According to vdW-DF2, NaAlGe (P4/nmm) has a formation energy of -0.3 eV per atom.
According to PET-MAD-S 1.6 (machine-learned potential), LaInGa (P3m1) has a formation energy of -0.7 eV per atom.
According to DFT-PBEsol, TaAu3 (P-6m2, hexagonal) has a formation energy of 0.0 eV per atom.
At the r2SCAN+rVV10 level, AuSCl3 (C2/c, monoclinic) shows a formation energy of -0.3 eV per atom.
At the r2SCAN+rVV10 level, Sr3Ag6Sb5 (Pmmn, orthorhombic) shows a formation energy of -0.5 eV per atom.
According to DFT-r2SCAN, rock-salt ScSb (Fm-3m) has a formation energy of -1.1 eV per atom. Measurements on it find a formation enthalpy of -224 kJ/mol (298 K, direct synthesis calorimetry).
At the DFT-r2SCAN level, Al2Ga2SnO8 (C2/m, monoclinic) shows a formation energy of -2.5 eV per atom.
At the PET-OMat (a learned potential that was trained on PBE), at its own relaxed structure and not DFT's level, BeBr2 (Ibam) shows a formation energy of -1.1 eV per atom. Experiment gives it a formation enthalpy of -353.5 kJ/mol (298.15 K).
According to DFT-r2SCAN, LaPt2GaSi (P4/nmm) has a formation energy of -1.1 eV per atom.
According to PET-OMAD-S (machine-learned potential), HfTa2N (P4/nmm, tetragonal) has a formation energy of -0.9 eV per atom.
At the DFT-HSE06 level, ordered Sb0.5As0.5Bi3 (R3m, rhombohedral) shows a formation energy of 0.0 eV per atom.
According to r2SCAN+U, FeGe(BO3)2 (P-1) has a formation energy of -2.2 eV per atom.
According to vdW-DF-C09, SbS3 (Cmcm, orthorhombic) (remark: doubtful: it includes the strain energy of another functional's geometry) has a formation energy of -0.3 eV per atom.
According to DFT-r2SCAN, La2Au4GaSn3 (P-4m2) has a formation energy of -0.7 eV per atom.
At the r2SCAN+rVV10 level, CsYAs2S7 (C2, monoclinic) shows a formation energy of -0.8 eV per atom.
According to DFT-HSE06, Ta4FeCo (I422) has a formation energy of 0.1 eV per atom.